Simulation summary

GGA-PBEsol gives tetragonal NiO (nickel oxide) in P42/mmc a V/N of 9.6 Å³ per atom. Measurements on NiO (Fm-3m) find a volume of 9.11 Å³/atom (diffraction).
r²SCAN gives orthorhombic Zn2Ga3N4 (zinc gallium nitride) in Pbam a V/N of 12.0 Å³ per atom.
GGA-PBEsol predicts that orthorhombic GaB3P4 in Amm2 has a V/N of 14.3 Å³ per atom.
r²SCAN predicts that tetragonal Ca2RhIr3Ge4 (calcium rhodium iridium germanide) in P-4m2 has a V/N of 17.9 Å³ per atom.
r²SCAN predicts that monoclinic Cu2Sc2Ge4O13 in P21/m has a V/N of 12.5 Å³ per atom. Experimentally, it has a volume of 12.42 Å³/atom (diffraction).
r²SCAN gives orthorhombic BaLaZnAmO5 in Fmmm a V/N of 14.9 Å³ per atom.
r²SCAN gives monoclinic CaMgHg2Zn3S7 in Cm (pressure: 1.5 GPa) a V/N of 22.6 Å³ per atom.
r2SCAN+U gives monoclinic LaGa3O6 (lanthanum gallium oxide) in P21/c (treated as non-magnetic) a V/N of 11.3 Å³ per atom.